tetragonal Cu2STe in P-4m2 by MACE-MPA-0 (machine-learned potential) → softest optical mode frequency at q = 0 (negative if unstable) 74.14 cm⁻¹
Cs2Ag2TiSe4 in C222 by r2SCAN+rVV10 → E_f -1.1 eV/atom
orthorhombic B3MoZr in Cmcm by r2SCAN → G 218 GPa, elastic modulus (E) 518 GPa, Poisson's ratio (μ) 0.19, D_calc 7.11 g/cc, bulk modulus 274 GPa, universal elastic anisotropy (A_U) 0.19
tetragonal AsGaRh5 in P4/mmm by r2SCAN → average DOS within approximately ±0.2 eV of the Fermi level 0.744 states/eV per atom
rhombohedral C5Ge2Si3 in R3m by LAK (remark: doubtful: it includes the strain energy of another functional's geometry) → E_f 0.7 eV/atom
triclinic MgMn2NbO6 in P1 by PBEsol+U → highest spin moment of any atom 4.580 Bohr magnetons
monoclinic Hf2MnRb2Se6 in C2/m by r2SCAN+rVV10 shifted to the HSE06 gap → RI (long-wavelength limit) 2.49, electronic dielectric constant 6.22, refractive index at 589 nm 2.84, Δn (long-wavelength limit) 0.291, birefringence at 589 nm 0.572, direct absorption edge (α = 1 μm⁻¹) 2.25 eV
hexagonal GeIr3Y2 in P6_3/mmc by r2SCAN → Ge 4p electron count per atom (filled states) 2.8, germanium 4p band centre (filled states only, Fermi level at zero) -4.25 eV
trigonal CaP2Pd2Sr in P-3m1 by r2SCAN → ε_1 at 633 nm -0.86, imaginary dielectric function ε_2(633 nm) 12
orthorhombic As2Fe2K2O9 in Pnma by r2SCAN+U shifted to the HSE06 gap → direct absorption edge (α = 1 μm⁻¹) 3.37 eV, calculated absorption threshold measured from the band-gap energy 0.44 eV, direct absorption edge (α = 10 μm⁻¹) 4.26 eV, α_dir(589 nm) 0.00 per μm, η_max of an ideal 0.5 μm thick solar cell (direct transitions only) 1.6 %
orthorhombic Ga3La5Ni2 in Cmcm by r2SCAN → DOS(E_F) 0.85 per eV per atom
Mg3HgB6O13 in R3m by a hybrid's calculation of manganese's light (HSE06 ΔSCF on r2SCAN+U's structure, scaled to measurement) → Mn²⁺ emission energy 2.33 eV
HfO4Zr in Pc, gallium-lanthanum pair (Ga(Hf)–La(Zr)), atomically ordered alloy by HSE06 (remark: the host may rearrange around Ga_Hf–La_Zr(0); the host may rearrange around Ga_Hf(+1); the host may rearrange around La_Zr(+2)) → complex binding energy for Fermi level at the host's own trapped hole's level (> 0 is attractive) 0.94 eV
monoclinic ZnAs2(100)/cubic SrTiO3(100) by r2SCAN+rVV10 with HSE06 band edges → valence band step from the substrate to the film 2.87 eV, conduction band step from the substrate to the film 0.413 eV
trigonal Br2CaH2O2Sr in P3m1 by r2SCAN → valence-band hole effective mass within the ab plane 1.8 m₀, c-axis hole mass m_h,c 21 m₀
chalcopyrite-type N2NaP, temperature: 300 by HSE06 → lattice thermal cond. κ_latt ∥ c (T = 300 K, HSE06, Boltzmann eq.) 14.64 W/(m K)
trigonal BaCu2S4Sn in P3_121, substitutional magnesium impurity at the copper site, in the growth regime where the defect forms most readily by r2SCAN with HSE06 band edges → formation energy E_f of the defect with charge +1 for a Fermi level at the top of the valence band -0.17 eV
C54 Ge2Ti(010) surface in Fddd, Ge-terminated, with Ti beneath by r2SCAN → isotropic part of the surface stress tensor (positive for tension) 0.8 N/m
BaAc2Tl3 in P4/mmm by r2SCAN → Tl 6s electron count per atom (filled states) 1.4, thallium 6s band centre (filled states only, Fermi level at zero) -6.57 eV, Tl 6p electron count per atom (filled states) 2.2, thallium 6p band centre (filled states only, Fermi level at zero) -1.42 eV
trigonal Al2F9Sc in P-3m1 by r2SCAN → mean atomic volume 13 Å^3/atom
triclinic F6MnTl in P-1 by r2SCAN+U → average manganese spin moment with its induced spin polarisation included 4 Bohr magnetons
tetragonal I4O12Pu(110) surface in P4_2/n, O-terminated, with I2O2 beneath by r2SCAN+rVV10 → surface formation energy 0.4 J m⁻²
triclinic Np6O18Tl in P1 by r2SCAN+U → main component V_zz of the EFG tensor at Tl -7.62 ×10²¹ V/m², Tl quadrupolar asymmetry parameter η_Q 0.21
tetragonal InZnZr2 in P4/mmm by r2SCAN → reflectivity at 450 nm 48 %, reflectivity at 550 nm 47 %, reflectivity at 633 nm 45 %, reflectivity at 650 nm 46 %
rhombohedral As3SSc8Se4 in R-3m by r2SCAN → E_f -1.8 eV/atom
orthorhombic Br4Rb2Sr in Pbam by r2SCAN+rVV10 → conduction-band effective mass along c 0.38 m₀, electron effective mass along a 0.42 m₀, conduction-band effective mass along b 0.45 m₀
orthorhombic InLiS4Zr in Imma by r2SCAN → average Li Bader charge 0.89 e, average In Bader charge 1.46 e, average Zr Bader charge 2.25 e, average S Bader charge -1.15 e
cubic Ge3Y4 in I-43d by r2SCAN → DOS(E_F) 0.055 per eV per atom
monoclinic MoO3 in Pc, conduction electrons by HSE06 with spin–orbit coupling → maximum S²σ/τ at room temperature 7.8 ×10¹⁰ W/(m K² s), maximum S²σ/τ at 600 K 15 ×10¹⁰ W/(m K² s), maximum S²σ/τ at 900 K 20 ×10¹⁰ W/(m K² s)
triclinic Al2CaO16Si6 in P1 by r2SCAN → E_f -3.1 eV/atom [lab value: Al2CaO16Si6 (phase not stated): formation enthalpy -1828 kcal/mol, or -3.171 eV/atom (298 K)]
K2Mn3V2O8(OH)2 in C2/m by r2SCAN+U → B/G 2.32, speed of longitudinal sound waves 5.47 km s⁻¹, S-wave velocity V_S 2.86 km s⁻¹, mean sound velocity v_m 3.20 km s⁻¹, T_D 408 K, lower limit of lattice thermal conductivity 1.1 W/(m K)
orthorhombic Cs2HgPt in Cmcm by r2SCAN → D_calc 7.39 g/cc, cohesive energy per atom 2.06 eV/atom, density of states at the Fermi energy 0.144 per eV per atom